Simulation summary

Task: estimate the r²SCAN and r²SCAN+rVV10 result for barium calcium indium phosphide (Ba₂CaIn₂P₄) (C2/m, No. 12).
Answer: clamped-ion dielectric permittivity ε(∞) 9.15, ionic part of the relative permittivity 11.3, refraction index 3.03, optical anisotropy Δn 0.153, sub-bandgap reflectance 0.253 and clamped-ion polarisability 42.1 Å³ per formula unit

Task: estimate the HSE06 result for NdTaO4 (C2/c).
Answer: clamped-ion dielectric permittivity ε(∞) 4.06, refraction index 2.02, optical anisotropy Δn 0.094, sub-bandgap reflectance 0.113 and clamped-ion polarisability 9.61 Å³ per formula unit
In experiments on it, the electronic permittivity is 4.57 (M-type fergusonite, I2/a, ceramic, 300 K, infrared reflectivity fit).